First-principles data

[r2SCAN] Mn2Pd9Au [P4/mmm]: modulus of elasticity in shear = 54.2 GPa, Young's modulus of elasticity = 147 GPa, negative ratio of transverse to axial strain = 0.35, crystal density = 11.6 g cm⁻³, bulk modulus = 166 GPa, Ranganathan–Ostoja-Starzewski anisotropy index = 1.1
[r2SCAN] Y₂Rh₂Ga [Immm, No. 71]: modulus of elasticity in shear = 34.1 GPa, Young's modulus of elasticity = 93.1 GPa, negative ratio of transverse to axial strain = 0.36, crystal density = 7.55 g cm⁻³, bulk modulus = 113 GPa, Ranganathan–Ostoja-Starzewski anisotropy index = 1.6
[r²SCAN+rVV10] (H₃O)HSO₄ [P2₁/c, No. 14]: modulus of elasticity in shear = 10.8 GPa, Young's modulus of elasticity = 28.0 GPa, negative ratio of transverse to axial strain = 0.30, crystal density = 2.09 g cm⁻³, bulk modulus = 20.5 GPa, Ranganathan–Ostoja-Starzewski anisotropy index = 2.4
[r2SCAN] MgIn₂IrO₆ [R3, No. 146]: modulus of elasticity in shear = 69.5 GPa, Young's modulus of elasticity = 183 GPa, negative ratio of transverse to axial strain = 0.32, crystal density = 7.76 g cm⁻³, bulk modulus = 162 GPa, Ranganathan–Ostoja-Starzewski anisotropy index = 0.26
[r2SCAN] HfFe2Al10 [Cmcm]: modulus of elasticity in shear = 79.2 GPa, Young's modulus of elasticity = 197 GPa, negative ratio of transverse to axial strain = 0.24, crystal density = 4.87 g cm⁻³, bulk modulus = 129 GPa, Ranganathan–Ostoja-Starzewski anisotropy index = 0.09
[r²SCAN+rVV10] NaSiB6 [Cmce]: modulus of elasticity in shear = 137 GPa, Young's modulus of elasticity = 319 GPa
[r2SCAN] InAlN2 [Pmc21]: modulus of elasticity in shear = 85 GPa, Young's modulus of elasticity = 220 GPa
[r2SCAN] Ga [Cmcm]: modulus of elasticity in shear = 19.9 GPa, Young's modulus of elasticity = 53.9 GPa, negative ratio of transverse to axial strain = 0.36, crystal density = 6.38 g cm⁻³, bulk modulus = 61.7 GPa, Ranganathan–Ostoja-Starzewski anisotropy index = 3.9; vs experiment: Ga (Cmce): shear modulus 37.4 GPa, Poisson's ratio 0.235; Ga (complex, Cmce): density 5.91 g/cm³ (298 K); Ga (pseudotetragonal, Cmce): Young's modulus 92.6 GPa (273 K); Ga (α, Cmce): bulk modulus 56.9 GPa
[r2SCAN] YCrFe₁₁ [Imm2, No. 44]: modulus of elasticity in shear = 76.4 GPa, Young's modulus of elasticity = 193 GPa, negative ratio of transverse to axial strain = 0.26, crystal density = 7.23 g cm⁻³, bulk modulus = 136 GPa, Ranganathan–Ostoja-Starzewski anisotropy index = 0.09
[r2SCAN] NdCo₄B [P6/mmm, No. 191]: modulus of elasticity in shear = 71.8 GPa, Young's modulus of elasticity = 187 GPa, negative ratio of transverse to axial strain = 0.30, crystal density = 8.47 g cm⁻³, bulk modulus = 156 GPa, Ranganathan–Ostoja-Starzewski anisotropy index = 0.08
[r2SCAN] Ni5Rh3 [I-4m2]: modulus of elasticity in shear = 105 GPa, Young's modulus of elasticity = 274 GPa, negative ratio of transverse to axial strain = 0.30, crystal density = 10.4 g cm⁻³, bulk modulus = 227 GPa, Ranganathan–Ostoja-Starzewski anisotropy index = 0.82
[r2SCAN] CaRu₂Ge₂B [P4/mmm, No. 123]: modulus of elasticity in shear = 87.7 GPa, Young's modulus of elasticity = 219 GPa, negative ratio of transverse to axial strain = 0.25, crystal density = 6.98 g cm⁻³, bulk modulus = 142 GPa, Ranganathan–Ostoja-Starzewski anisotropy index = 0.79
[r2SCAN] HfTaB₂ [Amm2, No. 38]: modulus of elasticity in shear = 197 GPa, Young's modulus of elasticity = 466 GPa
[r2SCAN] KNaS [Pnma, No. 62]: modulus of elasticity in shear = 17 GPa, Young's modulus of elasticity = 42 GPa
[r2SCAN] ScAsS [Pnma]: modulus of elasticity in shear = 62 GPa, Young's modulus of elasticity = 152 GPa
[r2SCAN] MgTi4N5 [I4/m]: modulus of elasticity in shear = 205 GPa, Young's modulus of elasticity = 491 GPa
[r²SCAN+rVV10] BaGa₄Se₇ [Pc, No. 7]: modulus of elasticity in shear = 17.4 GPa, Young's modulus of elasticity = 45.0 GPa, negative ratio of transverse to axial strain = 0.29, crystal density = 5.12 g cm⁻³, bulk modulus = 35.3 GPa, Ranganathan–Ostoja-Starzewski anisotropy index = 0.96; vs experiment: Young's modulus 57.6 GPa (single crystal, 289.85 K, nanoindentation)
[r2SCAN] HfRhP [Pnma, No. 62]: modulus of elasticity in shear = 109 GPa, Young's modulus of elasticity = 281 GPa, negative ratio of transverse to axial strain = 0.29, crystal density = 11.6 g cm⁻³, bulk modulus = 219 GPa, Ranganathan–Ostoja-Starzewski anisotropy index = 0.21
[r2SCAN] YCoPdSi₂ [I4̄m2, No. 119]: modulus of elasticity in shear = 81.5 GPa, Young's modulus of elasticity = 204 GPa, negative ratio of transverse to axial strain = 0.25, crystal density = 6.45 g cm⁻³, bulk modulus = 137 GPa, Ranganathan–Ostoja-Starzewski anisotropy index = 0.08
[r2SCAN] Fe₂MoAl [Fm3̄m, No. 225]: modulus of elasticity in shear = 93.5 GPa, Young's modulus of elasticity = 234 GPa, negative ratio of transverse to axial strain = 0.25, crystal density = 7.51 g cm⁻³, bulk modulus = 158 GPa, Ranganathan–Ostoja-Starzewski anisotropy index = 0.72
[r2SCAN] ScPd₆Sn₂ [C2/m, No. 12]: modulus of elasticity in shear = 40.8 GPa, Young's modulus of elasticity = 112 GPa, negative ratio of transverse to axial strain = 0.37, crystal density = 10.3 g cm⁻³, bulk modulus = 148 GPa, Ranganathan–Ostoja-Starzewski anisotropy index = 1.1
[r2SCAN] RhPt₉Al₂ [P4/mmm, No. 123]: modulus of elasticity in shear = 81.3 GPa, Young's modulus of elasticity = 220 GPa, negative ratio of transverse to axial strain = 0.35, crystal density = 17.8 g cm⁻³, bulk modulus = 250 GPa, Ranganathan–Ostoja-Starzewski anisotropy index = 0.28
[r2SCAN] ordered Mg₀.₈Cd₀.₂S [P3m1, No. 156]: modulus of elasticity in shear = 19.9 GPa, Young's modulus of elasticity = 53.7 GPa, negative ratio of transverse to axial strain = 0.35, crystal density = 2.65 g cm⁻³, bulk modulus = 59.7 GPa, Ranganathan–Ostoja-Starzewski anisotropy index = 0.05
[r2SCAN] SrMnAl₃ [Pm3̄m, No. 221]: modulus of elasticity in shear = 41.4 GPa, Young's modulus of elasticity = 99.2 GPa, negative ratio of transverse to axial strain = 0.20, crystal density = 3.52 g cm⁻³, bulk modulus = 54.7 GPa, Ranganathan–Ostoja-Starzewski anisotropy index = 3.0
[r2SCAN] Ti₃TaFe₈ [R3m, No. 160]: modulus of elasticity in shear = 99.2 GPa, Young's modulus of elasticity = 246 GPa, negative ratio of transverse to axial strain = 0.24, crystal density = 8.04 g cm⁻³, bulk modulus = 159 GPa, Ranganathan–Ostoja-Starzewski anisotropy index = 0.17
[r2SCAN] TaNb3Se2 [C2/m]: modulus of elasticity in shear = 61.9 GPa, Young's modulus of elasticity = 161 GPa, negative ratio of transverse to axial strain = 0.30, crystal density = 9.13 g cm⁻³, bulk modulus = 132 GPa, Ranganathan–Ostoja-Starzewski anisotropy index = 0.15
[r2SCAN] Y₄Rh₇Sb₆ [Im3̄m, No. 229]: modulus of elasticity in shear = 59.7 GPa, Young's modulus of elasticity = 155 GPa, negative ratio of transverse to axial strain = 0.30, crystal density = 8.97 g cm⁻³, bulk modulus = 131 GPa, Ranganathan–Ostoja-Starzewski anisotropy index = 0.09
[r2SCAN] Sr₃Ga₂Ge₄ [C2/m, No. 12]: modulus of elasticity in shear = 32.7 GPa, Young's modulus of elasticity = 80.4 GPa, negative ratio of transverse to axial strain = 0.23, crystal density = 5.20 g cm⁻³, bulk modulus = 48.8 GPa, Ranganathan–Ostoja-Starzewski anisotropy index = 0.47
[r2SCAN] Sc8MgZr2 [C2/m]: modulus of elasticity in shear = 28.1 GPa, Young's modulus of elasticity = 72.3 GPa, negative ratio of transverse to axial strain = 0.29, crystal density = 3.49 g cm⁻³, bulk modulus = 57.3 GPa, Ranganathan–Ostoja-Starzewski anisotropy index = 2.3
[r2SCAN] LaMn₂Si₂ [I4/mmm, No. 139]: modulus of elasticity in shear = 67.8 GPa, Young's modulus of elasticity = 161 GPa, negative ratio of transverse to axial strain = 0.19, crystal density = 5.48 g cm⁻³, bulk modulus = 86.8 GPa, Ranganathan–Ostoja-Starzewski anisotropy index = 0.13
[r2SCAN] CaNi4Ge [Cmmm]: modulus of elasticity in shear = 66.6 GPa, Young's modulus of elasticity = 173 GPa, negative ratio of transverse to axial strain = 0.29, crystal density = 6.97 g cm⁻³, bulk modulus = 138 GPa, Ranganathan–Ostoja-Starzewski anisotropy index = 0.18
[r2SCAN] Ca2LaCu2 [P4/mbm]: modulus of elasticity in shear = 18.1 GPa, Young's modulus of elasticity = 46.8 GPa, negative ratio of transverse to axial strain = 0.30, crystal density = 4.34 g cm⁻³, bulk modulus = 37.9 GPa, Ranganathan–Ostoja-Starzewski anisotropy index = 0.17